Simulation summary

When ScCuAsP [P4/nmm] is calculated with r2SCAN+rVV10, from the optical spectrum, the plasma energy of the free electrons is 5.18 eV.

When B2 PdIn is calculated with r²SCAN, the resistivity at 300 K is 10.6 μΩ cm.

We ran r²SCAN on Mg4(CN2)N2 [R-3m] and found that its magnetic moment is 0.00 μB/atom.

We ran r²SCAN on CrNi6Si (chromium nickel silicide) [P4/mmm] and found that its bulk modulus is 209 GPa.

When Sr3Ga3Si2GeH3 [R3] is calculated with PBEsol, the formation energy is -0.49 eV/atom.

We ran r²SCAN on Sc3TaC2 (scandium tantalum carbide) [R-3m] and found that its density is 5.77 g/cm³, its energy above competing phases is 54 meV/atom, its cohesive energy is 6.44 eV/atom and its states at Fermi level is 0.66 per eV per atom.

When Rh2Si (rhodium silicide) [Fm-3m] is calculated with r²SCAN, the volume is 14.4 Å³/atom.

When SrNi2F6 (strontium nickel fluoride) [P-31m] is calculated with r2SCAN+rVV10, the largest atomic moment is 1.72 μB, the magnetisation is 0.38 T and the lead of parallel spins over the best other order is 0.0 meV per magnetic atom.

When Sr2MnCuSi2 (strontium manganese copper silicide) [P4/nmm] is calculated with r²SCAN, the largest atomic moment is 3.86 μB, the magnetisation is 0.00 T, the size of the spin polarisation at Fermi level is 0.0 % and the lead of parallel spins over the best other order is -280.7 meV per magnetic atom.

When zinc-blende InSb [F-43m] is calculated with PBEsol, the longitudinal speed of sound in a polycrystal is 3.517 km/s, the transverse speed of sound in a polycrystal is 1.902 km/s and the elastic Debye temperature is 193.9 K. Experiment gives it a longitudinal speed of sound of 3.8 km/s, a transverse speed of sound of 1.91 km/s (293 K) and a Debye temperature of 200 K (calorimetric, limit at 0 K).

When LaAgSb2 (lanthanum silver antimonide) [P4/nmm] (under an applied pressure of 2 GPa) is calculated with PET-OMAD-S (machine-learned potential), the volume is 24.8 Å³/atom.

We ran PBE on a (11-20) slab of CaGa2As2 (calcium gallium arsenide) [R-3m] (t_film = 8.1 Å) and found that its calculated band gap is 0.25 eV.

We ran r²SCAN on lead(IV) sulfide [I4/mcm] and found that its formation energy is -0.40 eV/atom.

We ran HSE06 on a substitutional silicon impurity at the boron site in hexagonal magnesium boron nitride (sublattice concentration 1/8) and found that its net spin moment of the cell is 1 μB and its largest spin moment on one atom is 0.120 μB.

We ran r²SCAN on L12 TiPd3 [Pm-3m] and found that its calculated band gap is 0.00 eV.

When chalcopyrite silver gallium selenide is calculated with HSE06, the volume is 25.1 Å³/atom. Experimentally, AgGaSe2 (I-42d) has a volume of 24.26 Å³/atom (diffraction).

When MnHPO4 [Cc] (double counting: following, kelvin: 600) is calculated with PBEsol+DMFT at 600 K, the magnetic ions' share of the states at the poorer edge of the gap by DMFT, taken as 0 if there is no gap or a wide band sets it is 0.0 % and the mean lasting moment of the Mn atoms by DMFT is 4.9 μB.

We ran r2SCAN+U on AgCrF5 (silver chromium fluoride) [C2/c] and found that its calculated band gap is 0.62 eV.

We ran r²SCAN on Li3MnOF3 [P4/nmm] and found that its calculated band gap is 2.18 eV.

When Ca3Sn4Te7 [R-3m] is calculated with r2SCAN+rVV10, the magnetic moment is 0.00 μB/atom.

We ran r²SCAN on V2Os3Si (vanadium osmium silicide) [I4/mmm] and found that its density is 14.64 g/cm³, its energy above competing phases is 5 meV/atom, its cohesive energy is 6.79 eV/atom and its states at Fermi level is 0.45 per eV per atom.

When TlBiCl6 (thallium bismuth chloride) [R3] is calculated with optB86b-vdW, the formation energy is -1.00 eV/atom.

We ran PBE on D024 TiPt3 [P63/mmc] and found that its magnetic moment is 0.00 μB/atom.

When lithium hexafluoroarsenate [Fm-3m] is calculated with PBE, the calculated least direct gap is 4.98 eV.